{"compound": "tetragonal Ag2SO4", "space_group": "#121", "method": "DFT-r2SCAN", "static relative permittivity": 10}
{"compound": "CdMg3S4", "space_group": "Pmm2", "method": "PBEsol+D3(BJ)", "static relative permittivity": 7}
{"compound": "KNaMg2Si4O10F2", "space_group": "C2/m", "method": "DFT-r2SCAN", "static relative permittivity": 6}
{"compound": "monoclinic LuOF", "space_group": "#14", "method": "DFT-r2SCAN", "static relative permittivity": 10}
{"compound": "orthorhombic GeVO4", "space_group": "#65", "method": "r²SCAN+U, with HSE06's ε∞", "static relative permittivity": 44}
{"compound": "tetragonal Ca3Ga2O6", "space_group": "#139", "system": "P = 3 GPa", "method": "DFT-r2SCAN", "static relative permittivity": 28}
{"compound": "Sr2Ti4O9F2", "space_group": "C2/m", "method": "DFT-r2SCAN", "static relative permittivity": 33}
{"compound": "orthorhombic Cu2SiSe2S", "space_group": "#36", "method": "DFT-r2SCAN", "static relative permittivity": 11}
{"compound": "rhombohedral InAl3P2As2", "space_group": "#160", "system": "(0001) biaxial strain, ε_∥ = +2%, ε_⊥ = 0", "method": "DFT-PBEsol", "static relative permittivity": 12}
{"compound": "rhombohedral MgHgSeS", "space_group": "#160", "method": "r²SCAN and r²SCAN+rVV10", "static relative permittivity": 12}
{"compound": "luzonite-type InGa3N4", "method": "DFT-r2SCAN", "static relative permittivity": 11}
{"compound": "rhombohedral CaMg2WO6", "space_group": "#146", "method": "DFT-r2SCAN", "static relative permittivity": 14}
{"compound": "NiCO3", "space_group": "R-3c", "method": "r²SCAN+U and HSE06", "static relative permittivity": 6}
{"compound": "monoclinic NaBiS2", "space_group": "#15", "method": "DFT-r2SCAN", "static relative permittivity": 39}
{"compound": "cubic Y2Mn2O7", "space_group": "#227", "method": "PBEsol+U", "static relative permittivity": 20}
{"compound": "monoclinic Sb3O2F5", "space_group": "#13", "method": "r²SCAN and r²SCAN+rVV10", "remark": "has imaginary modes", "static relative permittivity": 13}
{"compound": "2H-WTe2", "space_group": "P63/mmc", "method": "r²SCAN and r²SCAN+rVV10", "static relative permittivity": 15}
{"compound": "orthorhombic GaAl4PAs4", "space_group": "#44", "system": "P = 3 GPa", "method": "DFT-PBEsol", "static relative permittivity": 12}
{"compound": "rhombohedral SnZrF6", "space_group": "#148", "method": "r²SCAN+D3(BJ)", "static relative permittivity": 14}
{"compound": "tetragonal BaBiO2I", "space_group": "#107", "method": "r²SCAN+D3(BJ)", "static relative permittivity": 24}
{"compound": "orthorhombic Ho(TeO3)Cl", "space_group": "#62", "method": "DFT-r2SCAN", "static relative permittivity": 10}
{"compound": "GaNbO4", "space_group": "C2/m", "method": "DFT-PBEsol", "static relative permittivity": 16}
{"compound": "tetragonal Ba4Hf3S10", "space_group": "#139", "method": "r²SCAN and r²SCAN+rVV10", "static relative permittivity": 43}
{"compound": "tetragonal KMgSb", "space_group": "#129", "method": "r²SCAN and r²SCAN+rVV10", "static relative permittivity": 11}
{"compound": "hexagonal CsRbLa2O4", "space_group": "#187", "system": "(0001) in-plane biaxial strain of +1.5%", "method": "r²SCAN+D3(BJ)", "static relative permittivity": 20}
{"compound": "rhombohedral NbSb3(PO4)6", "space_group": "#146", "method": "DFT-r2SCAN", "static relative permittivity": 10}
{"compound": "trigonal Ga4P3As", "space_group": "#156", "system": "(11-20) in-plane biaxial strain of +0.5%", "method": "DFT-r2SCAN", "static relative permittivity": 12}
{"compound": "rhombohedral Pb2O3", "space_group": "#148", "method": "DFT-PBEsol", "static relative permittivity": 19, "experimental value": "Pb2O3 (P21/c): static permittivity 15 (powder, 300 K, dielectric measurement)"}
{"compound": "orthorhombic Hg(ClO3)(OH)", "space_group": "#57", "method": "r²SCAN and r²SCAN+rVV10", "static relative permittivity": 8}
{"compound": "trigonal Li2SiF6", "space_group": "#150", "method": "DFT-r2SCAN", "static relative permittivity": 6}
{"compound": "pseudobrookite Fe2TiO5", "method": "r²SCAN+U, with HSE06's ε∞", "static relative permittivity": 22}
{"compound": "triclinic CaC2O4·3H2O", "space_group": "#2", "method": "r²SCAN and r²SCAN+rVV10", "static relative permittivity": 5}